{"formula": "Ca2Zn4GaGe3", "sg": "P-4m2", "xc": "r²SCAN", "elastic modulus c11 [GPa]": 106, "elastic modulus c13 [GPa]": 35.5, "elastic modulus c33 [GPa]": 153, "elastic modulus c66 [GPa]": 31.4}
{"formula": "Cu2HgSnSeS3", "sg": "Cm", "xc": "HSE06+SOC", "undoped electrical conductivity over relaxation time along the best-conducting direction at 600 K [×10¹⁸ per Ω m s]": 0.012, "undoped electrical conductivity over relaxation time along the best-conducting direction at 900 K [×10¹⁸ per Ω m s]": 0.16, "undoped σ/τ along the second-best conducting axis at 600 K [×10¹⁸ per Ω m s]": 0.011, "undoped σ/τ along the second-best conducting axis at 900 K [×10¹⁸ per Ω m s]": 0.15, "lowest principal conductivity over scattering time at 600 K without doping [×10¹⁸ per Ω m s]": 0.010, "lowest principal conductivity over scattering time at 900 K without doping [×10¹⁸ per Ω m s]": 0.14}
{"formula": "Na2BaSi2O6", "sg": "P21", "case": "n-type carriers", "xc": "HSE06+SOC", "S at carrier concentration 1e+18 cm⁻³ and T = 900 K [uV/K]": -534, "S at carrier concentration 1e+19 cm⁻³ and T = 900 K [uV/K]": -338, "S at carrier concentration 1e+20 cm⁻³ and T = 900 K [uV/K]": -155}
{"formula": "CaO3", "sg": "Aea2", "xc": "r²SCAN", "softest optical mode frequency at q = 0 (negative if unstable) [cm^-1]": 86.34}
{"formula": "SnBSe3", "sg": "P1", "xc": "HSE06", "calculated E_g (direct) [eV]": 1.71, "calculated energy gap including spin-orbit interaction [eV]": 1.26, "calculated minimum direct band gap with spin-orbit coupling [eV]": 1.67}
{"formula": "MgMo3S4(100) surface", "sg": "P-1", "case": "terminated by Mg over S, from the bulk band edges", "xc": "HSE06", "surface electron affinity [eV]": 3.17}
{"formula": "Y4PtTe2Se", "sg": "P2/m", "xc": "r2SCAN+rVV10", "calculated energy gap including spin-orbit interaction [eV]": 0.00}
{"formula": "NiC4O4·4H2O", "sg": "C2/c", "xc": "r2SCAN+U+rVV10", "average Bader charge of Ni [e]": 1.43, "average Bader charge of H [e]": 0.63, "average Bader charge of C [e]": 0.87, "average Bader charge of O [e]": -1.25}
{"formula": "Ag3Ga3SiSe8", "sg": "P-4", "case": "n-type carriers", "xc": "r2SCAN+SOC", "max. power factor/τ (T = 300 K) [×10¹⁰ W/(m K² s)]": 1.6, "max. power factor/τ (T = 600 K) [×10¹⁰ W/(m K² s)]": 4.3, "max. power factor/τ (T = 900 K) [×10¹⁰ W/(m K² s)]": 7.4}
{"formula": "CsBaHgF6", "sg": "Imma", "xc": "r²SCAN", "absolute value of the nuclear quadrupole coupling constant of barium [MHz]": 76.3, "highest nuclear quadrupole resonance frequency of barium [MHz]": 39.2}
{"formula": "W–Mo–Ta glass (59 at.% W, 33 at.% Mo and 8 at.% Ta)", "xc": "r²SCAN", "remark": "a learned potential made the glass; some cells are partly ordered", "resistivity ρ at 300 K (Kubo-Greenwood) [micro-ohm cm]": 126}
{"formula": "HgMnIO6", "sg": "C2", "xc": "r²SCAN", "absolute value of the nuclear quadrupole coupling constant of iodine [MHz]": 98.4, "highest nuclear quadrupole resonance frequency of iodine [MHz]": 29.3}
{"formula": "Co2Ag2Cu3", "sg": "R3m", "case": "at a pressure of 3 GPa", "xc": "TM", "calculated energy gap [eV]": 0.00}
{"formula": "CoTeO4", "sg": "P2/m", "case": "for T = 600 K", "xc": "r2SCAN+U+rVV10", "κ_L along a in a single 100 nm grain [W/m-K]": 1.6, "intragranular κ_lat along the b axis (grain size 100 nm) [W/m-K]": 10, "c-axis lattice thermal conductivity of a single 100 nm grain [W/m-K]": 4.4}
{"formula": "Cs4Zr5O12", "sg": "P63/mmc", "xc": "r2SCAN+rVV10", "shear modulus G [GPa]": 40, "Young's modulus [GPa]": 102}
{"formula": "ordered Mg0.2Zn0.8Se0.4Te0.6", "sg": "I-4m2", "xc": "r²SCAN", "calculated energy gap [eV]": 1.71}
{"formula": "PtIrTe3", "sg": "R-3m", "xc": "the bands' velocities (r2SCAN, with PBEsol's spin-orbit correction)", "r2SCAN plasma energy including any spin-orbit correction [eV]": 3.88}
{"formula": "SbAsTe3", "sg": "C2/m", "xc": "r2SCAN+rVV10", "n-type DOS effective mass [mₑ]": 0.61, "conduction band effective density of states N_c at 300 K [cm^-3]": 1.2e+19, "energy separation between the two lowest conduction bands [eV]": 0.11, "m_h [mₑ]": 0.22, "hole DOS mass m_dh [mₑ]": 0.39, "300 K effective density of valence-band states N_V [cm^-3]": 6.2e+18}
{"formula": "Cmcm HfGe2(021) on F-43m GaAs(110)", "xc": "r2SCAN+rVV10", "remark": "this method failed a lab check: work of separation", "ideal work of separation [J m-2]": 0.80}
{"formula": "ordered Y2Se2.5S0.5", "sg": "P-1", "xc": "PET-OMat-S (machine-learned potential)", "volume per atom [Å3/atom]": 28.4}
{"formula": "K4Ho3BiTe8", "sg": "R-3m", "xc": "r2SCAN+rVV10", "conduction-band effective mass [mₑ]": 0.65}
{"formula": "Mn2PtAuSb2", "sg": "R3m", "xc": "r²SCAN", "on-site magnetic moment m_Pt [Bohr magnetons]": 0.16, "on-site magnetic moment m_Au [Bohr magnetons]": 0.09}
{"formula": "titanium(III) sulfate", "sg": "P-1", "xc": "r2SCAN+U", "calculated derivative of the smallest direct gap with respect to ln V [eV]": -1.01, "slope of ln(magnetic moment) vs. ln(volume)": 0.11, "inverse volume compressibility [GPa]": 40.6}
{"formula": "Hf(AsO4)F", "sg": "C2/m", "xc": "r²SCAN", "conduction-band effective mass [mₑ]": 1.10}
{"formula": "Pd3AgS", "sg": "Pma2", "xc": "r²SCAN", "volume-normalised absorption cross-section of a small spherical particle in water over 400–700 nm [μm²/μm³]": 21, "volume-normalised absorption cross-section of a small spherical particle in water over 700–1350 nm [μm²/μm³]": 7.4}
{"formula": "SnZrS3(010) surface", "sg": "Pnma", "case": "7.4 Å thick film", "xc": "HISS", "calculated lowest direct band-gap energy E_dir [eV]": 2.616, "lab value": "bulk SnZrS3 (Pnma): band gap = 1.21 eV (powder, optical measurement)"}
{"formula": "Na6U2Mo4O21", "sg": "P-1", "xc": "r²SCAN", "elastic modulus c24 [GPa]": -2.5, "elastic modulus c25 [GPa]": -5.8, "elastic modulus c26 [GPa]": 5.1, "elastic modulus c34 [GPa]": 6.5, "elastic modulus c35 [GPa]": -15.5, "elastic modulus c36 [GPa]": -3.1}
{"formula": "SrLaMgZn", "sg": "F-43m", "xc": "r²SCAN", "average Bader charge of Sr [e]": 1.19, "average Bader charge of La [e]": 0.84, "average Bader charge of Mg [e]": -0.62, "average Bader charge of Zn [e]": -1.41}
{"formula": "ScMoN2", "sg": "C2/m", "xc": "r²SCAN", "crystal density [g/cm³]": 6.59, "ΔE vs. competing phases [meV per atom]": 77, "cohesion energy [eV atom⁻¹]": 6.10}
{"formula": "Y3Ag2Al7", "sg": "R-3m", "xc": "r²SCAN", "temperature coefficient of resistance (TCR) at 300 K [% per K]": 0.38, "resistivity ρ at T = 77 K [micro-ohm cm]": 2.8, "8 nm wire resistivity at 300 K along the best of three axes [micro-ohm cm]": 40, "current-weighted electron mean free path at 300 K [nm]": 11, "Drude scattering time τ at 300 K [fs]": 17, "carrier thermal conductivity at 300 K according to the Wiedemann–Franz law [W/m-K]": 35}
{"formula": "BeZnHg3Te5", "sg": "Pm", "case": "-2% biaxial strain in the (001) plane", "xc": "HSE06", "calculated energy gap [eV]": 0.76}
{"formula": "CaNiAgGe2", "sg": "I-4m2", "xc": "r²SCAN", "Ni 3d orbital occupancy per atom": 8.9, "barycentre of the filled part of the Ni 3d band referenced to the Fermi energy [eV]": -1.60, "Ag 4d orbital occupancy per atom": 9.7, "barycentre of the filled part of the Ag 4d band referenced to the Fermi energy [eV]": -5.75, "Ge 4s orbital occupancy per atom": 1.5, "barycentre of the filled part of the Ge 4s band referenced to the Fermi energy [eV]": -8.97}